When Pt (space group Fm-3m) (+2.4% shear strain between [110] and [001]) is calculated with rev-vdW-DF2, the calculated band gap is 0.00 eV. Experimentally, unstrained Pt (Fm-3m) has a band gap of 0 eV (a metal, no gap).

When cadmium selenate (space group Pmn2₁, #31) is calculated with DD-r²SCANH with spin-orbit coupling, the calculated band gap is 5.87 eV.

We ran r²SCAN on Cs₂Na₃InO₄ (space group Ibam, #72) and found that its calculated band gap is 2.73 eV.

We ran HSE on Mg₈SnGe₃ (space group Pm3̄m, #221) and found that its calculated band gap is 0.24 eV.

We ran r²SCAN on LaAl2As2 (space group P-3m1) and found that its calculated band gap is 0.00 eV.

We ran RPBE on Pb (space group Fm-3m) and found that its calculated band gap is 0.00 eV. When Pb (Fm-3m) is measured, the band gap is 0 eV (a metal, no gap).

We ran HSE on MgPdO₃ (space group R3̄, #148) and found that its calculated band gap is 3.32 eV.

We ran GGA-PBE on the (10-10) surface of LiAg3 (space group P63/mmc) (9.8 Å film) and found that its calculated band gap is 0.00 eV.